Calculated properties

Crystal  Space group  Case  Theory  Remark  Result  experiment
Ga2Al3PBi4  R3m, #160  -  PET-OMat-S (machine-learned potential)  -  cell volume per atom 30.8 Å^3/atom  -
Dy2CuB8O16  P21/c, #14  -  r2SCAN+U  -  zz component of the Cu electric-field-gradient tensor in its principal axis system -18.3 ×10²¹ V/m²; quadrupole asymmetry parameter for copper 0.11; magnitude of C_Q(Cu) 97.2 MHz; highest NQR transition frequency for Cu 48.7 MHz  -
monoclinic ZrO2  -  Ge-on-Zr substitution adjacent to a Zr vacancy  r²SCAN  Ge_Zr–v_Zr(-4) may not be converged  metastable transition level (-4/-3) above E_v 1.40 eV; metastable transition level (-5/-4) above E_v 3.61 eV  -
CdZn4Se4S  Imm2  -  r²SCAN  -  average Cd vibrational frequency ω_av 102 1/cm; average Zn vibrational frequency ω_av 145 1/cm; average Se vibrational frequency ω_av 160 1/cm; average S vibrational frequency ω_av 262 1/cm  -
Gd3WO6(BO3)  P63, #173  at 600 K  r²SCAN  -  percentage ratio of third-order to harmonic forces under classical thermal sampling 20; Γ_4ph as a percentage of Γ_total for heat-carrying phonons 10; wave-like tunneling share of κ_L in percent 36  -
Ag2TiSiO5  P4/nmm  -  HSE  -  calculated E_g 3.04 eV  -
Cu2CdMn(AsO4)2  C2/m  -  r2SCAN+U  -  maximum magnetic moment on an individual atom 4.27 μB; volume magnetization μ_0M 0.00 T; lowest energy among non-FM spin configurations, referenced to FM -3 meV per magnetic atom  -
CuSnAs2  Pmn21, #31  -  r²SCAN  -  interband contribution to ε_2 at 0.5 eV 27; interband contribution to ε_2 at 0.75 eV 22; interband contribution to ε_2 at 1 eV 11; interband contribution to ε_2 at 1.25 eV 12; interband contribution to ε_2 at 1.5 eV 14; interband contribution to ε_2 at 2 eV 11  -
Cs3Pb2I2Br5  I4/mmm, #139  -  r2SCAN+rVV10  -  ΔE_f -1.49 eV per atom  -
ScGeF7  P21/m, #11  holes  HSE06 + SOC  The holes are so heavy that they may hop rather than move in bands, which the calculation assumes  thermoelectric power (TEP) at 600 K with doping of 1e+18 per cubic centimetre 810 uV/K; thermoelectric power (TEP) at 600 K with doping of 1e+19 per cubic centimetre 611 uV/K; thermoelectric power (TEP) at 600 K with doping of 1e+20 per cubic centimetre 414 uV/K; thermoelectric power (TEP) at 600 K with doping of 1e+21 per cubic centimetre 223 uV/K  -
Ag2PdGeSe4  I-4, #82  -  r2SCAN+rVV10  elastically unstable  C11 51.6 GPa; C12 77.9 GPa; C13 54.6 GPa; C33 72.2 GPa; C44 6.8 GPa; C66 8.7 GPa  -
MgThUO6  P-31c  -  r²SCAN  -  6d orbital population per Th atom (occupied states) 1.3; thorium 6d band centre (filled states only, valence band top at zero) -2.88 eV; 5f orbital population per Th atom (occupied states) 0.6; thorium 5f band centre (filled states only, valence band top at zero) -1.78 eV; 6d orbital population per U atom (occupied states) 1.7; uranium 6d band centre (filled states only, valence band top at zero) -3.40 eV  -
Cs2LiMnO4  Cmc21, #36  -  r2SCAN+U  -  m_e*[100] 1.5 m0  -
hexagonal Al4SiC4  -  N-on-C substitution, site 2b at 1/3 2/3 0.98, in the growth that favours it most  r2SCAN with HSE06 band edges  further charges may be stable  defect formation energy E^f for a mid-gap Fermi level -0.51 eV  -
amorphous Al0.67Sc0.33O1.5  -  -  r2SCAN with HSE06's shift  a learned potential made the glass  calculated Tauc bandgap E_g 5.861 eV; refractive index (633 nm) 1.820  -
Ta3O7F  Cmmm, #65  -  r2SCAN shifted to the HSE06 gap  -  zero-frequency electronic refractive index 2.15; clamped-ion dielectric permittivity ε(∞) 4.62; refractive index at a wavelength of 589 nm 2.21; long-wavelength Δn 0.337; birefringence (λ = 589 nm) 0.393; Abbe number V_d 25  -
Sr4Rh4PbSi3  I4mm, #107  -  PET-MAD-S 1.6 (machine-learned potential)  doubtful: it relaxed to a cell whose proportions differ from the given one's by over 8%  softest optical mode frequency at q = 0 (negative if unstable) 78.08 1/cm  -
Er2CoAl3  P63/mmc, #194  -  r2SCAN+DMFT at 600 K with a fixed double counting  4f levels left out  percentage of magnetic-ion-derived states at the poorer edge of the DMFT gap E_g, reported as 0 if E_g is zero or set by a wide band 0.00 %  -
T′-La2CuO4  -  P-on-O substitution (4-fold site), 1 in 20  HSE  -  density of electronic states g(E) within roughly 0.4 eV on either side of the Fermi level 0.012 states/eV per atom  -
CaCr(PO4)2  C2/m, #12  -  r²SCAN  -  d_NN(P–O) 1.50 Å; d_NN(Cr–O) 1.83 Å; d_NN(Ca–O) 2.37 Å  -
La2Pd4CuAs3  P-4m2  -  r²SCAN  -  d_NN(Pd–As) 2.46 Å; d_NN(Pd–Cu) 2.48 Å; d_NN(La–As) 3.29 Å  -
hafnon (HfSiO4)  -  -  MACE-MPA-0 (machine-learned potential)  -  cell volume per atom 11.0 Å^3/atom  volume 10.73 Å³/atom (diffraction)
Eu3Zn2Sb3O14  R-3m  -  r²SCAN  -  effective valence band density of states (300 K) 1.7e+20 per cm³; spacing between the uppermost valence band and the next one of like spin 0.00 eV; energy distance to the opposite-spin VBM 0.30 eV  -
P2O5  Fdd2  S on O's site, site 16b at 0.08 0.31 0.02, in the growth that favours it most  r2SCAN with HSE06 band edges  further charges may be stable  defect formation energy E^f for a mid-gap Fermi level 0.53 eV  -
AgMnCrS4  Imma  -  r²SCAN  -  rms displacement of Ag along the a axis at 298 K 0.104 Å; rms displacement of Ag along the b axis at 298 K 0.114 Å; rms thermal displacement of Ag atoms parallel to c at 298 K 0.110 Å; rms displacement of Mn along the a axis at 298 K 0.083 Å; rms displacement of Mn along the b axis at 298 K 0.086 Å; rms thermal displacement of Mn atoms parallel to c at 298 K 0.084 Å  -
MgGaF5  C2221, #20  Mg-on-Ga antisite  r2SCAN with HSE06 band edges  further charges may be stable  acceptor ionization energy (-1/0) 3.39 eV; acceptor level (-1/0) below E_c 4.94 eV  -
ZnBeTe2  I-42d  carriers: electrons  full matrix elements in PBEsol, on HSE06's bands  -  μ_e from full e–ph matrix elements 190 cm²/Vs  -
Ag4GeO5  I4  -  r2SCAN shifted to the HSE06 gap  -  direct absorption onset at α = 10 μm⁻¹ 0.82 eV; photovoltaic efficiency limit of a 0.5 μm film from direct optical transitions 15.6 %  -
Ru2ZnB  Cmcm, #63  -  r²SCAN  -  zz component of the Ru electric-field-gradient tensor in its principal axis system -9.14 ×10²¹ V/m²; quadrupole asymmetry parameter for ruthenium 0.03; magnitude of C_Q(Ru) 102 MHz; highest NQR transition frequency for Ru 30.5 MHz; zz component of the Zn electric-field-gradient tensor in its principal axis system -0.72 ×10²¹ V/m²; quadrupole asymmetry parameter for zinc 0.60  -
SmScSi  I4/mmm, #139  (100) slab, 4.2 Å film  GGA-PBEsol  -  γ_surf 1.07 J/m^2  -
Ti2NbAlC2  P63mc, #186  -  GGA-PBEsol  -  elastic stiffness coefficient c33 316.6 GPa; elastic stiffness coefficient c44 146.2 GPa; isotropic Poisson ratio (VRH) 0.197; polycrystalline longitudinal elastic wave velocity v_l 8.344 km s⁻¹; polycrystalline transverse sound velocity 5.127 km s⁻¹; Debye temperature derived from elastic moduli 723.0 K  -
Zn2InSb2  I4/mmm, #139  +1.2% biaxial strain in the (110) plane  PET-MAD-S 1.6 (machine-learned potential)  -  cell volume per atom 25.2 Å^3/atom  -